Calculated properties

wurtzite GaN in P63mc, +2% biaxial strain in the (10-10) plane / DFT-HSE06 / calculated Eg: 2.83 eV; vs observed: unstrained GaN (hexagonal, P63mc): band gap = 3.4 eV
HgSeTeZn in P3m1, trigonal / DFT-HSE06 / calculated Eg: 0.20 eV
rock-salt LaS in Fm-3m, cubic / DFT-PBEsol / calculated Eg: 0.00 eV; vs observed: band gap = 0 eV (a metal, no gap)
C6HfSi5 in R3, rhombohedral, (0001) in-plane biaxial strain of +3%, no out-of-plane cell relaxation / DFT-HSE06 / calculated Eg: 2.22 eV
O6OsRhSr2 in R-3, rhombohedral / DFT-HSE06 / calculated Eg: 1.42 eV
AcCs3Pu2S6 in C2/m, monoclinic / DFT-HSE06 / calculated Eg: 2.81 eV
V6MoAl in Pm-3 / DFT-r2SCAN / calculated Eg: 0.00 eV
O2Si in I-43m, cubic / DFT-HSE06 / calculated Eg: 7.49 eV; vs observed: O2Si (phase not stated): band gap = 9.0 eV (indirect)
CrO6Sc3 in R-3, rhombohedral / SCAN / calculated Eg: 3.17 eV
rhombohedral AlBiO3 in R3c, rhombohedral / DFT-HSE06 / calculated Eg: 4.14 eV
K2Mo3O10 in C2/c, monoclinic / DD-RSH-CAM with spin-orbit coupling / calculated Eg: 6.90 eV
C3CrSc2 in Pbam, orthorhombic / DFT-HSE06 / calculated Eg: 0.00 eV
GaIr in R-3m, rhombohedral / SCAN / calculated Eg: 0.00 eV
Ba2Ge2O8Ti in Cmm2, orthorhombic / revPBE+D3 / calculated Eg: 3.93 eV
Co3Ir in P-6m2, hexagonal / DFT-r2SCAN / calculated Eg: 0.00 eV
scheelite-type O4PbW in I41/a, tetragonal, geometry: r2SCAN / G0W0@PBE / calculated Eg: 4.88 eV; vs observed: band gap = 3.9 eV (scheelite)